cubic Cs2PbMnF6 [Fm-3m]; r²SCAN+U shifted to the HSE06 gap; zero-frequency electronic refractive index: 1.65; high-frequency dielectric constant: 2.71; real part of the complex refractive index at 589 nm: 1.67; Abbe's number: 39; absorption threshold for vertical transitions at α = 1 μm⁻¹: 5.05 eV; theoretical absorption onset relative to the band gap: 0.20 eV
Heusler Ni2VSn [Fm-3m]; optB88-vdW; average volume per atom: 13.8 Å^3/atom [measured: volume = 13.74 Å³/atom (diffraction)]